[DD-r2SCANH] Mo3S2Se4 in P3m1: calculated E_gap = 0.92 eV
[WC] CrTiCoSi in F-43m: calculated E_gap = 0.00 eV
[DFT-r2SCAN] Na5ClF4 in C2/m: calculated E_gap = 5.26 eV
[DFT-r2SCAN] calcium tantalum oxynitride in Pmc2_1: calculated E_gap = 2.00 eV [experiment: CaTaO2N (orthorhombic perovskite, Pnma): band gap 2.4 eV (powder, diffuse reflectance)]
[SCAN] MoSSe, two-dimensional crystal: calculated E_gap = 1.64 eV
[DFT-HSE06] Hf6Nb2WIn3 in Cmmm: calculated E_gap = 0.00 eV
[DFT-HSE06] CaNpZrO6 in P-31c: calculated E_gap = 3.85 eV
[DFT-HSE06] C8H9NO3 in P21: calculated E_gap = 3.40 eV
[DFT-HSE06] CaZrIrO6 in P-31c: calculated E_gap = 2.03 eV
[DFT-HSE06] K2NpO2Br4 in C2/m: calculated E_gap = 2.86 eV
[r2SCAN+D3(BJ)] scandium(III) sulfide in R-3m: calculated E_gap = 1.99 eV [experiment: Sc2S3 (Fddd): band gap 2.8 eV]
[DFT-HSE06] HfZrMoN3 in P-6m2: calculated E_gap = 0.00 eV
[DFT (LDA)] YNi2Ge2 in P4/nmm: calculated E_gap = 0.00 eV
[DFT-HSE06] chalcopyrite ZnSnAs2 in I-42d: calculated E_gap = 0.76 eV [experiment: band gap 0.73 eV (chalcopyrite, at Γ)]
[DFT-HSE06] perovskite gadolinium orthogallate: calculated E_gap = 5.71 eV
[DFT-r2SCAN] Sr3B2N4 in Pm-3m: calculated E_gap = 2.42 eV
[DFT-HSE06] Ni3Sn4 in R-3m, (0001) surface, 8.7 Å thick film: calculated E_gap = 0.00 eV [experiment: bulk Ni3Sn4 (C2/m): band gap 0 eV (metallic, no gap)]
[DFT-r2SCAN] Sr6CeO8 in Fm-3m: calculated E_gap = 2.89 eV
[DFT-HSE06] TiNiAuAl in F-43m: calculated E_gap = 0.00 eV
[DFT-HSE06] La2Rh3Au in R-3m, cell parameters taken from La2Rh3Ni: calculated E_gap = 0.00 eV
[DFT-HSE06] Na2ZrGeS5 in Cmc2_1: calculated E_gap = 1.94 eV
[HSE12] palladium ditelluride in Pa-3: calculated E_gap = 0.00 eV [experiment: PdTe2 (C6, P-3m1): band gap 0 eV (a metal, no gap)]
[DFT-HSE06] Ca2Cu2AsP in P-6m2: calculated E_gap = 0.44 eV
[DFT-r2SCAN] AcNpN2F in P4/nmm: calculated E_gap = 0.00 eV
[DFT-HSE06] Mg5SeS4 in I4/mmm: calculated E_gap = 3.51 eV
[DFT-HSE06] Sn2HfGeO6 in R3, cell parameters taken from Sn2HfSiO6: calculated E_gap = 2.54 eV
[DFT-r2SCAN] Sn3Si2 in Imm2, +0.5% uniaxial strain along [010]: calculated E_gap = 0.00 eV
[rSCAN] Cu5SnPb in P4/mmm: calculated E_gap = 0.00 eV
[DFT-r2SCAN] Pa4Ru7As6 in Im-3m: calculated E_gap = 0.00 eV
[DFT-r2SCAN] Cr2TaMoC4 in Pmm2, Pmm2 order with 67% unlike pairs: calculated E_gap = 0.00 eV
[DFT-HSE06] Hf3In in Pm-3n, 6 GPa: calculated E_gap = 0.00 eV
[DFT-r2SCAN] Ce3Pt3Bi4 in I-43d: calculated E_gap = 0.00 eV [experiment: band gap 0.01 eV (Y3Au3Sb4 type, small hybridization gap)]